DFT results

With vdW-DF-C09, we obtain for rhombohedral Cd3MgSe4 in R3m, No. 160 an average volume per atom of 28.1 Å3/atom.
With r²SCAN, we obtain for trigonal GaRh3Sb in P3m1, No. 156 an average volume per atom of 16.4 Å3/atom.
Calculations on rhombohedral CPtV2 in R3m, No. 160 with GGA-PBEsol yield an average volume per atom of 11.5 Å3/atom.
Calculations on rhombohedral BiMg2O6Rh in R3, No. 146 with r²SCAN yield an average volume per atom of 11.3 Å3/atom.
Calculations on hexagonal C2InSiTa4 in P-6m2, No. 187 with r²SCAN yield an average volume per atom of 14.6 Å3/atom.
With rVV10, we obtain for triclinic C18H16N2O4 in P-1, No. 2 an average volume per atom of 9.3 Å3/atom. Experimentally, it has a volume of 9.92 Å³/atom (293 K, diffraction).
Calculations on monoclinic Hg5Se4Te4Zn3 in Cm, No. 8 (P1 atomic arrangement with 58% mixed pairs) with Stillinger-Weber (force field) yield an average volume per atom of 28.7 Å3/atom.
With r2SCAN+rVV10, we obtain for orthorhombic InMgSe3Y in Cmcm, No. 63 an average volume per atom of 27.2 Å3/atom.
With MACE-MPA-0 (machine-learned potential), we obtain for CdCr2VO6 in R3 an average volume per atom of 11.1 Å3/atom.
Calculations on Sn8PbSi in I-4 with r2SCAN+SOC yield an average volume per atom of 34.0 Å3/atom.
Calculations on monoclinic Al3GaO4 in C2, No. 5 ((001) plane strained biaxially by +2%) with GGA-PBEsol yield an average volume per atom of 13.3 Å3/atom.
Calculations on orthorhombic PdSb2 (palladium diantimonide) in Pnnm, No. 58 (+1.2% [010] uniaxial strain) with WC yield an average volume per atom of 24.0 Å3/atom. In the lab, unstrained PdSb2 (Pa-3) shows a volume of 22.45 Å³/atom (diffraction).
With MACE-MPA-0 (machine-learned potential), we obtain for orthorhombic Ge2N2O in Imm2, No. 44 ((100) plane strained biaxially by +1%) an average volume per atom of 14.4 Å3/atom. As measured, unstrained Ge2N2O (Cmc21) has a volume of 13.68 Å³/atom (diffraction).
With GFN1-xTB (tight binding), we obtain for Ir9Pt in P-6m2 an average volume per atom of 15.7 Å3/atom.
With GGA-PBEsol, we obtain for trigonal Cd2HgMgTe4 in P3m1, No. 156 (P3m1 atomic arrangement with 10% mixed pairs) an average volume per atom of 33.9 Å3/atom.
With HSE06+D3, we obtain for monoclinic In12LaS36Y11 in Pm, No. 6 an average volume per atom of 26.4 Å3/atom.